Crystal; Space group; Case; Functional; Remark; Result; experimental value
InF3; R-3c; -; GW (G0W0 from PBEsol); -; calculated energy band gap 7.57 eV; band gap 8.2 eV
Mg2MnMoO6; P1; -; HSE; -; calculated energy band gap 1.21 eV; -
hexagonal Re2FeB; No. 194; -; r²SCAN; -; "maximum magnetic moment on an individual atom 2.71 Bohr magnetons; J_s 0.00 T; abs((N_↑ − N_↓)/(N_↑ + N_↓)) at E_F 0.00 %; min(E_non-FM) − E_FM -142 meV per magnetic atom"; -
K2S3O6; Pnma; -; r²SCAN; -; magnetic moment 0.00 Bohr magnetons per atom; -
monoclinic Sc2CuGa2; No. 12; -; r²SCAN; -; incompressibility 95 GPa; -
CaPd2As; Pnma; -; r²SCAN; -; "zz component of the Ca electric-field-gradient tensor in its principal axis system 1.18 ×10²¹ V/m²; asymmetry parameter η of the Ca EFG tensor 0.61; magnitude of the Ca quadrupole coupling constant 1.17 MHz; highest nuclear quadrupole resonance frequency of calcium 0.240 MHz; zz component of the As electric-field-gradient tensor in its principal axis system 7.34 ×10²¹ V/m²; asymmetry parameter η of the As EFG tensor 0.99"; -
alpha′-Ag3In; No. 221; (311) facet, slab thickness = 7.5 Å; r²SCAN; doubtful; electronic density of states near the Fermi level (within about 0.2 eV) 0.350 states/eV per atom; -
orthorhombic Sc4Ni3Rh; No. 47; -; r²SCAN; -; "shear modulus μ 51 GPa; elastic modulus (E) 134 GPa"; -
vulcanite copper monotelluride; No. 59; -; r2SCAN+rVV10; -; "real part of the dielectric function at 633 nm -1.3; ε″(633 nm) 2.5"; -
tetragonal Y2Pt4Zn3Al; No. 115; -; r²SCAN; -; "absorptive part of the interband relative permittivity at 0.5 eV 69; absorptive part of the interband relative permittivity at 0.75 eV 60; absorptive part of the interband relative permittivity at 1 eV 36; absorptive part of the interband relative permittivity at 1.25 eV 26; absorptive part of the interband relative permittivity at 1.5 eV 18; absorptive part of the interband relative permittivity at 2 eV 13"; -
TlF; Pbcm; -; r2SCAN+rVV10; -; "lattice parameter a 6.046 angstrom; lattice constant b 5.346 angstrom; lattice parameter c 5.046 angstrom; ρ 9.097 g cm⁻³; nearest-neighbor distance averaged over all atoms 2.434 angstrom; closest interatomic contact involving thallium 2.434 angstrom"; a = 6.096, b = 5.489, c = 5.183 Å (diffraction, on the paper's own axes), density 8.36 g/cm³ (orthorhombic)
orthorhombic Ba2Pa(SH)S4; No. 36; -; r2SCAN+rVV10; -; "zz component of the Pa electric-field-gradient tensor in its principal axis system 32.4 ×10²¹ V/m²; asymmetry parameter η of the Pa EFG tensor 0.67; zz component of the H electric-field-gradient tensor in its principal axis system 1.96 ×10²¹ V/m²; asymmetry parameter η of the H EFG tensor 0.02; magnitude of the H quadrupole coupling constant 0.135 MHz; highest nuclear quadrupole resonance frequency of hydrogen 0.102 MHz"; -
triclinic C18H20N4; No. 2; -; r2SCAN+rVV10; -; energy separation between the two highest valence bands 0.12 eV; -
WTeS/HfSSe heterobilayer; -; -; r2SCAN+rVV10; -; "binding energy per unit area 15.7 meV/Å²; interfacial distance 3.40 angstrom; interface dipole energy -0.00778 eV"; -
monoclinic Zr4Co2In4Ga; No. 10; -; r²SCAN; -; magnetic moment 0.00 Bohr magnetons per atom; -
cubic Cu3SbS4; No. 215; -; GGA-PBEsol; -; lowest zone-centre optic mode frequency (negative when imaginary) 71.48 cm⁻¹; -
ilmenite zinc metastannate; -; -; r²SCAN; -; "zz component of the Zn electric-field-gradient tensor in its principal axis system 3.57 ×10²¹ V/m²; asymmetry parameter η of the Zn EFG tensor 0.00; magnitude of the Zn quadrupole coupling constant 10.5 MHz; highest nuclear quadrupole resonance frequency of zinc 3.16 MHz; zz component of the Sn electric-field-gradient tensor in its principal axis system 4.83 ×10²¹ V/m²; asymmetry parameter η of the Sn EFG tensor 0.00"; -
trigonal Nb2TiSiC4; No. 156; +4.5% shear, axes [1-100] and [0001]; r²SCAN; -; lowest zone-centre optic mode frequency (negative when imaginary) 84.94 cm⁻¹; -
amorphous (ZrO2)0.649(HfO2)0.27(Al2O3)0.081; -; -; r2SCAN+rVV10; "a learned potential made the glass; this method failed its lab check; its conductivities tend to be low"; "harmonic Allen-Feldman heat conductivity at 300 K 0.957 W/(m K); heat diffusivity at 300 K 0.379 mm²/s"; -
cubic Sc2NiCu; No. 221; -; r²SCAN; -; calculated energy band gap 0.00 eV; -
inverse Heusler Ti2CoSi; -; using the Ti2CoGa cell parameters; GGA-PBEsol; -; "electronic density of states near the Fermi level (within about 0.2 eV) 0.359 states/eV per atom; average band velocity magnitude at E_F 1.295 10⁵ m/s; spin polarization ratio near the Fermi energy 49.32 %; max. atomic spin moment m_s 1.377 Bohr magnetons"; -
orthorhombic Ba2Pd5Ga3; No. 72; -; r²SCAN; -; "mean atoms-in-molecules (AIM) basin volume for Ba 24.7 Å³; mean atoms-in-molecules (AIM) basin volume for Pd 22.5 Å³; mean atoms-in-molecules (AIM) basin volume for Ga 16.7 Å³"; -
monoclinic La2AgAuIn2Ga4; No. 5; biaxially strained by +1.6% in the (001) plane, cell otherwise fixed; r²SCAN; -; lowest zone-centre optic mode frequency (negative when imaginary) 42.10 cm⁻¹; -
rhombohedral La2BiFeO6; No. 146; neutral bismuth on the lanthanum site (site 2 of 2), 30-site supercell; HSE; -; "calculated largest energy gap near the Fermi level 2.823 eV; calculated HOMO-LUMO gap 2.823 eV; total magnetization of the cell 15 Bohr magnetons; max. atomic spin moment m_s 4.196 Bohr magnetons"; -
ZnHfN2; R-3m; -; HSE; without LO-TO splitting; highest Γ-point phonon frequency 652 cm⁻¹; -
monoclinic zirconia; -; nitrogen-titanium pair (N_O–Ti_Zr); r²SCAN; -; "binding energy E_b (positive = bound) for (N_O-Ti_Zr)^4+ formed from N_O^4+ + Ti_Zr^0 0.71 eV; binding energy E_b (positive = bound) for (N_O-Ti_Zr)^2+ formed from N_O^2+ + Ti_Zr^0 0.69 eV; binding energy E_b (positive = bound) for (N_O-Ti_Zr)^- formed from N_O^- + Ti_Zr^0 0.13 eV; binding energy E_b (positive = bound) for (N_O-Ti_Zr)^2- formed from N_O^- + Ti_Zr^- -0.25 eV"; -
monoclinic Ni3Te4Se2; No. 12; -; r²SCAN; -; "unscreened free-electron (Drude) plasma energy 3.78 eV; minimum Drude plasma frequency over polarization directions 3.15 eV; lowest plasmon excitation energy 18.94 eV; plasmonic FOM (−Re ε/Im ε) at 633 nm 0.39; percentage of solar radiation absorbed by an opaque slab 37 %; fraction of daylight transmitted by a 10-nm-thick film 23 %"; -
trigonal HoErCBr2; No. 156; -; r2SCAN+rVV10 shifted to the HSE06 gap; 4f levels left out; "calculated onset–gap separation (E_onset − E_gap) 0.11 eV; lowest photon energy with direct absorption coefficient α_dir ≥ 10 μm⁻¹ 1.66 eV; direct contribution to the absorption coefficient at 589 nm 19 per μm; ideal solar cell efficiency for a 0.5 μm thick absorber with direct absorption only 27.5 %"; -
monoclinic ordered Rb0.4Na0.6H; No. 12; -; r²SCAN; -; "E_above_hull 21 meV/atom; crystal binding energy relative to isolated atoms 1.89 eV per atom; ρ 2.17 g cm⁻³"; -
monoclinic CsRbRu2S4; No. 8; -; r2SCAN+rVV10 shifted to the HSE06 gap; -; "calculated onset–gap separation (E_onset − E_gap) 0.20 eV; lowest photon energy with direct absorption coefficient α_dir ≥ 10 μm⁻¹ 1.24 eV; ideal solar cell efficiency for a 0.5 μm thick absorber with direct absorption only 26.0 %"; -
monoclinic ZnBeS2; No. 8; electrons in the conduction band; r2SCAN + SOC; -; "Seebeck coefficient α for a doping density of 1e+18/cm³ at 300 K -466 μV/K; Seebeck coefficient α for a doping density of 1e+19/cm³ at 300 K -273 μV/K; Seebeck coefficient α for a doping density of 1e+20/cm³ at 300 K -117 μV/K; Seebeck coefficient α for a doping density of 1e+21/cm³ at 300 K -30 μV/K"; -
rhombohedral Cs3Ag3As2; No. 166; -; DFT-LDA; -; directional harmonic mean hole mass ⟨1/m_h*⟩⁻¹ 0.912 m_e; -